NbTaK2O6 (Cm, no. 8) was studied in DFT (r2SCAN) (remark: without LO-TO splitting), where its ω_max(Γ) equals 837 1/cm. scandium metaphosphate (R3, no. 146) was studied in DFT (r2SCAN) (remark: without LO-TO splitting), where its ω_max(Γ) equals 1235 1/cm. Within GFN1-xTB (tight binding), alpha-tin (remark: without LO-TO splitting) is found to have an ω_max(Γ) of 214 1/cm. Measurements on Sn (alpha-Sn, diamond structure, Fd-3m) find a highest zone-centre phonon of 197 cm⁻¹ (film, Raman spectroscopy). SnCuNi (P3m1, no. 156) was studied in PET-OMat-S (machine-learned potential) (remark: without LO-TO splitting), where its ω_max(Γ) equals 215 1/cm. Mg2CaTeO6 (R3, no. 146) was studied in DFT (r2SCAN) (remark: without LO-TO splitting), where its ω_max(Γ) equals 729 1/cm. Within DFT (r2SCAN), arsenopyrite-type RuSbTe (P21/c, no. 14) (remark: without LO-TO splitting) is found to have an ω_max(Γ) of 253 1/cm. InSc2 (P63/mmc, no. 194) was studied in DFT (PBEsol) (remark: without LO-TO splitting), where its ω_max(Γ) equals 232 1/cm. GaBP2 (P-4m2) was studied in DFT (PBEsol) (remark: without LO-TO splitting), where its ω_max(Γ) equals 676 1/cm. Within DFT (PBEsol), MgGeAs2 (I-42d) (remark: without LO-TO splitting) is found to have an ω_max(Γ) of 288 1/cm. Within DFT (PBEsol), Al2GaAs3 (I-4m2, no. 119) (remark: without LO-TO splitting) is found to have an ω_max(Γ) of 383 1/cm. Within DFT (PBEsol), NiRhAl2 (P4/mmm) (remark: without LO-TO splitting) is found to have an ω_max(Γ) of 402 1/cm. Within PET-OMAD-S (machine-learned potential), B2 RhAl (Pm-3m) (at 1.5 GPa) (remark: without LO-TO splitting) is found to have an ω_max(Γ) of 286 1/cm. rocksalt zirconium monocarbide (+3% biaxial strain in the (001) plane) was studied in DFT (r2SCAN) (remark: without LO-TO splitting), where its ω_max(Γ) equals 446 1/cm. Measurements on unstrained ZrC (Fm-3m) find a zone-centre TO phonon of 13 THz (zone-centre optical mode, TO and LO not distinguished). HgZnSe2 (P3m1, no. 156) was studied in Stillinger-Weber (force field) (remark: without LO-TO splitting), where its ω_max(Γ) equals 317 1/cm. Within r2SCAN+D4, HgO2 (Pbca) (remark: without LO-TO splitting) is found to have an ω_max(Γ) of 850 1/cm. InAl2N3 (I-4m2) was studied in PET-OMAD-S (machine-learned potential) (remark: without LO-TO splitting), where its ω_max(Γ) equals 707 1/cm. CdSe (Fm-3m) was studied in DFT (PBEsol) (remark: without LO-TO splitting), where its ω_max(Γ) equals 99 1/cm. In the lab, CdSe (P63mc) shows a zone-centre TO phonon of 5.13 THz, or 171 cm⁻¹. AuGa2 (Fm-3m) (at 10 GPa) was studied in PBE+D3 (remark: without LO-TO splitting), where its ω_max(Γ) equals 185 1/cm. hcp cadmium metal was studied in DFT (r2SCAN) (remark: doubtful: it relaxed to a cell whose proportions differ from the given one's by over 8%; without LO-TO splitting), where its ω_max(Γ) equals 87 1/cm. NiAs-type scandium monotelluride (P63/mmc, no. 194) was studied in DFT (r2SCAN) (remark: without LO-TO splitting), where its ω_max(Γ) equals 207 1/cm. Within DFT (PBEsol), YAlN2 (P3m1) (remark: without LO-TO splitting) is found to have an ω_max(Γ) of 705 1/cm. Within DFT (r2SCAN), TaAgPtRu (F-43m, no. 216) (remark: without LO-TO splitting) is found to have an ω_max(Γ) of 202 1/cm. TiRuPtSi2 (I-4m2) was studied in DFT (r2SCAN) (remark: without LO-TO splitting), where its ω_max(Γ) equals 580 1/cm. GaInN2 (P-4m2, no. 115) was studied in DFT (PBEsol) (remark: without LO-TO splitting), where its ω_max(Γ) equals 634 1/cm. Within DFT (PBEsol), tetragonal barium peroxide (I4/mmm, no. 139) (-1.2% biaxial strain in the (001) plane) (remark: without LO-TO splitting) is found to have an ω_max(Γ) of 917 1/cm. In the lab, unstrained BaO2 (I4/mmm) shows a highest zone-centre phonon of 843 cm⁻¹ (powder, Raman). Within DFT (PBEsol), CuRuTi2 (P4mm, no. 99) (remark: without LO-TO splitting) is found to have an ω_max(Γ) of 304 1/cm. Within DFT (r2SCAN), hcp hafnium (P63/mmc, no. 194) (+6.75% shear strain between [1-100] and [11-20]) (remark: without LO-TO splitting) is found to have an ω_max(Γ) of 91 1/cm. Within DFT (PBEsol), SnLiP (P4/nmm, no. 129) (remark: without LO-TO splitting) is found to have an ω_max(Γ) of 345 1/cm. Within DFT-LDA, PbZnY (F-43m, no. 216) (remark: without LO-TO splitting) is found to have an ω_max(Γ) of 183 1/cm. CoNaC4O4 (P-43m, no. 215) was studied in DFT (r2SCAN) (remark: without LO-TO splitting), where its ω_max(Γ) equals 2045 1/cm. TaP (I41md) (at 2 GPa) was studied in DFT (PBEsol) (remark: without LO-TO splitting), where its ω_max(Γ) equals 414 1/cm. In experiments on TaP (I41md) at ambient pressure, the highest zone-centre phonon is 411 cm⁻¹ (single crystal, Raman at room temperature). indium(III) phosphide (-1% uniaxial strain along [111]) was studied in DFT (PBEsol) (remark: without LO-TO splitting), where its ω_max(Γ) equals 299 1/cm. As measured, unstrained InP (zinc blende (B3), F-43m) has a highest zone-centre phonon of 306.9 cm⁻¹ (confocal micro-Raman).